| compound | space group | system | functional | result | expt. |
|---|---|---|---|---|---|
| PtCo2Ni9 | #123 | at 4 gigapascals | PBEsol+DMFT | coefficient of the T-linear term in the electronic heat capacity 258.2 mJ/(mol K²) | - |
| delafossite PdCoO2 | - | - | PBEsol+DMFT | coefficient of the T-linear term in the electronic heat capacity 1.444 mJ/(mol K²) | Sommerfeld coefficient 1.28 mJ/(mol K²) |
| BaIrRhB2 | F222 | - | PBEsol+DMFT | coefficient of the T-linear term in the electronic heat capacity 3.070 mJ/(mol K²) | - |
| V3SnGe5 | #5 | - | PBEsol+DMFT | coefficient of the T-linear term in the electronic heat capacity 25.794 mJ/(mol K²) | - |
| Sc8CAs3S3 | #166 | - | DFT-r2SCAN | energy above the hull (EAH) 70 meV atom⁻¹; cohesive energy per atom 5.40 eV/atom; density of states at the Fermi energy 0.55 per eV per atom; unrenormalized Sommerfeld coefficient γ_0 19.5 mJ/(mol K²); ρ 3.93 g/cc | - |
| La8CuZn2 | #12 | - | DFT-r2SCAN | energy above the hull (EAH) 19 meV atom⁻¹; cohesive energy per atom 3.62 eV/atom; density of states at the Fermi energy 0.94 per eV per atom; unrenormalized Sommerfeld coefficient γ_0 24.4 mJ/(mol K²); ρ 6.49 g/cc | - |
| Y3ScSb4 | #13 | - | r2SCAN+rVV10 | energy above the hull (EAH) 14 meV atom⁻¹; cohesive energy per atom 4.88 eV/atom; density of states at the Fermi energy 0.12 per eV per atom; unrenormalized Sommerfeld coefficient γ_0 2.24 mJ/(mol K²); ρ 5.82 g/cc; formation energy per atom including spin-orbit coupling -1.324 eV/atom | - |
| Pd5Zn2Al | #55 | - | DFT-r2SCAN | energy above the hull (EAH) 0.0 meV atom⁻¹; cohesive energy per atom 4.03 eV/atom; density of states at the Fermi energy 0.25 per eV per atom; unrenormalized Sommerfeld coefficient γ_0 4.80 mJ/(mol K²); ρ 10.05 g/cc | - |
| Ni4Zn | #87 | - | DFT-r2SCAN | energy above the hull (EAH) 19 meV atom⁻¹; cohesive energy per atom 4.10 eV/atom; density of states at the Fermi energy 0.80 per eV per atom; unrenormalized Sommerfeld coefficient γ_0 9.45 mJ/(mol K²); ρ 9.13 g/cc | - |
| ScTi2N3 | #164 | in the ScHf2N3 lattice | PBEsol+DMFT | coefficient of the T-linear term in the electronic heat capacity 7.074 mJ/(mol K²) | - |
| HfNH | #216 | - | DFT-PBEsol | lowest optical-branch frequency at the BZ center (negative for an imaginary mode) 392.8 1/cm; mean linear expansion coefficient α at 300 K 5.452 ppm/°C; macroscopic Grüneisen parameter at 300 K 1.531; constant-pressure heat capacity (Cp) at 300 K 42.33 J/(mol K); entropy at 298.15 K 45.81 J/(mol K) | - |
| Ce3Pd6Sb5 | #59 | - | DFT-r2SCAN | energy above the hull (EAH) 0.0 meV atom⁻¹; cohesive energy per atom 4.46 eV/atom; density of states at the Fermi energy 0.56 per eV per atom; unrenormalized Sommerfeld coefficient γ_0 18.3 mJ/(mol K²); ρ 9.00 g/cc; formation energy per atom including spin-orbit coupling -0.939 eV/atom | - |
| GaAlO3 | #33 | - | DFT-r2SCAN | heat capacity at constant volume (50 K) 6.5 J/(mol K); heat capacity at constant volume (100 K) 25.5 J/(mol K); heat capacity at constant volume (200 K) 62.5 J/(mol K); heat capacity at constant volume (298 K) 86.0 J/(mol K); heat capacity at constant volume (600 K) 112.0 J/(mol K); heat capacity at constant volume (1000 K) 120.0 J/(mol K) | - |
| TaRh | #123 | - | PBEsol+DMFT | coefficient of the T-linear term in the electronic heat capacity 3.582 mJ/(mol K²) | - |
| MgZnGe | Pnma | - | DFT-r2SCAN | energy above the hull (EAH) 35 meV atom⁻¹; cohesive energy per atom 2.50 eV/atom; density of states at the Fermi energy 0.19 per eV per atom; unrenormalized Sommerfeld coefficient γ_0 1.35 mJ/(mol K²); ρ 5.10 g/cc | - |
| CsNa4Cu3F12 | #204 | - | DFT-r2SCAN | energy above the hull (EAH) 48 meV atom⁻¹; cohesive energy per atom 3.75 eV/atom; density of states at the Fermi energy 0.76 per eV per atom; unrenormalized Sommerfeld coefficient γ_0 36.0 mJ/(mol K²); ρ 3.95 g/cc | - |
| Fe2AlGe | #123 | P4/mmm ordering, 67% unlike pairs | PBEsol+DMFT | coefficient of the T-linear term in the electronic heat capacity 13.380 mJ/(mol K²) | - |
| BaGeN2 | #64 | - | DFT-r2SCAN | heat capacity at constant volume (50 K) 20.4 J/(mol K); heat capacity at constant volume (100 K) 41.2 J/(mol K); heat capacity at constant volume (200 K) 64.8 J/(mol K); heat capacity at constant volume (298 K) 78.0 J/(mol K); heat capacity at constant volume (600 K) 92.8 J/(mol K); heat capacity at constant volume (1000 K) 97.2 J/(mol K) | - |
| Sc2RhSn6 | #65 | temperature: 1100, phases: both | DFT-r2SCAN | enthalpy of fusion at 1100 K from ab initio molecular dynamics 153.0 kJ/mol; AIMD relative volume change from crystal to melt at 1100 K 8.1 %; ρ_melt at T = 1100 K from ab initio MD 6.37 g/cc; AIMD mean self-diffusion coefficient of the liquid at 1100 K 1.5 10⁻⁵ cm²/s; liquid-phase Fermi-level density of states N(E_F) at 1100 K from first-principles MD 0.59 per eV and atom; AIMD crystal volume at 1100 K 24.24 Å3/atom | - |
| Nb4WCN4 | P-6m2 | - | PBEsol+DMFT | coefficient of the T-linear term in the electronic heat capacity 7.36 mJ/(mol K²) | - |
| CdSbP | #5 | - | r2SCAN+rVV10 | heat capacity at constant volume (50 K) 30.0 J/(mol K); heat capacity at constant volume (100 K) 49.5 J/(mol K); heat capacity at constant volume (200 K) 65.1 J/(mol K); heat capacity at constant volume (298 K) 69.9 J/(mol K); heat capacity at constant volume (600 K) 73.5 J/(mol K); heat capacity at constant volume (1000 K) 74.4 J/(mol K) | - |
| MnAu4 | #71 | - | DFT-r2SCAN | energy above the hull (EAH) 16 meV atom⁻¹; cohesive energy per atom 3.57 eV/atom; density of states at the Fermi energy 0.26 per eV per atom; unrenormalized Sommerfeld coefficient γ_0 3.05 mJ/(mol K²); ρ 16.27 g/cc; formation energy per atom including spin-orbit coupling -0.188 eV/atom | MnAu4 (ordered tetragonal, I4/m): density 16.7 g/cm³ |
| Rh2PdZn3 | #123 | - | DFT-r2SCAN | energy above the hull (EAH) 4 meV atom⁻¹; cohesive energy per atom 3.75 eV/atom; density of states at the Fermi energy 0.35 per eV per atom; unrenormalized Sommerfeld coefficient γ_0 4.98 mJ/(mol K²); ρ 10.44 g/cc | - |
| MoCoZn2 | #99 | - | DFT-r2SCAN | energy above the hull (EAH) 67 meV atom⁻¹; cohesive energy per atom 3.31 eV/atom; density of states at the Fermi energy 0.29 per eV per atom; unrenormalized Sommerfeld coefficient γ_0 2.76 mJ/(mol K²); ρ 8.90 g/cc | - |